- scheelite-type barium molybdate: DFT-r2SCAN bulk over shear modulus 2.47, longitudinal sound speed 4.46 km/s, transverse sound speed 2.29 km/s, mean sound speed 2.56 km/s, Debye temperature 298 K, minimum lattice thermal conductivity 0.77 W/(m K) [experiment: Debye temperature = 295 K (calorimetric, relaxation calorimetry at very low temperatures)]
- WSSe (Pnnm), sheet, 3 layers: HSE06+D3 cleavage energy 0.39 J/m2
- trigonal UMgRbBr6 (P-31c): r2SCAN+U shifted to the HSE06 gap onset of direct absorption at 1 per μm 3.03 eV, theoretical onset above band gap 0.00 eV, onset of direct absorption at 10 per μm 3.60 eV, direct absorption at 589 nm 0.00 per μm, efficiency of an ideal solar cell 0.5 μm thick by direct absorption 3.9 %
- tetragonal Ni2CrAlC (P4/mmm): DFT-PBEsol elastic constant C13 124.5 GPa, elastic constant C33 499.2 GPa, elastic constant C44 92.45 GPa, largest spin moment on one atom 0.531 μB, Poisson's ratio (Hill average) 0.291, longitudinal speed of sound in a polycrystal 7.492 km/s